| Crystal | Symmetry | System | Method | Mn²⁺ emission energy [eV] |
|---|---|---|---|---|
| tetragonal LiCaPO4 (lithium calcium phosphate) | No. 82 | - | a hybrid's calculation of manganese's light (HSE06 ΔSCF on r²SCAN+U's structure, scaled to measurement) | 2.18 |
| anhydrite II (calcium sulfate) | - | - | a hybrid's calculation of manganese's light (HSE06 ΔSCF on r²SCAN+U's structure, scaled to measurement) | 2.561 |
| monoclinic CaTe2O5 | No. 14 | - | a hybrid's calculation of manganese's light (HSE06 ΔSCF on r²SCAN+U's structure, scaled to measurement) | 2.07 |
| tetragonal CaMoO4 (calcium molybdate) | No. 141 | - | a hybrid's calculation of manganese's light (HSE06 ΔSCF on r²SCAN+U's structure, scaled to measurement) | 2.2 |
| monoclinic Sr3WO6 (tristrontium tungstate) | No. 14 | - | a hybrid's calculation of manganese's light (HSE06 ΔSCF on r²SCAN+U's structure, scaled to measurement) | 2.064 |
| orthorhombic InCaI3 | No. 63 | - | a hybrid's calculation of manganese's light (HSE06 ΔSCF on r²SCAN+U's structure, scaled to measurement) | 1.962 |
| monoclinic Mg5Ca3F16 | No. 13 | - | a hybrid's calculation of manganese's light (HSE06 ΔSCF on r²SCAN+U's structure, scaled to measurement) | 2.31 |
| orthorhombic HfMg2S4 | No. 62 | - | a hybrid's calculation of manganese's light (HSE06 ΔSCF on r²SCAN+U's structure, scaled to measurement) | 1.391 |
| cubic ordered Mg0.75Zn0.25O | No. 221 | ion: Mn2+, site: Zn | a hybrid's calculation of manganese's light (HSE06 ΔSCF on r²SCAN+U's structure, scaled to measurement) | 1.623 |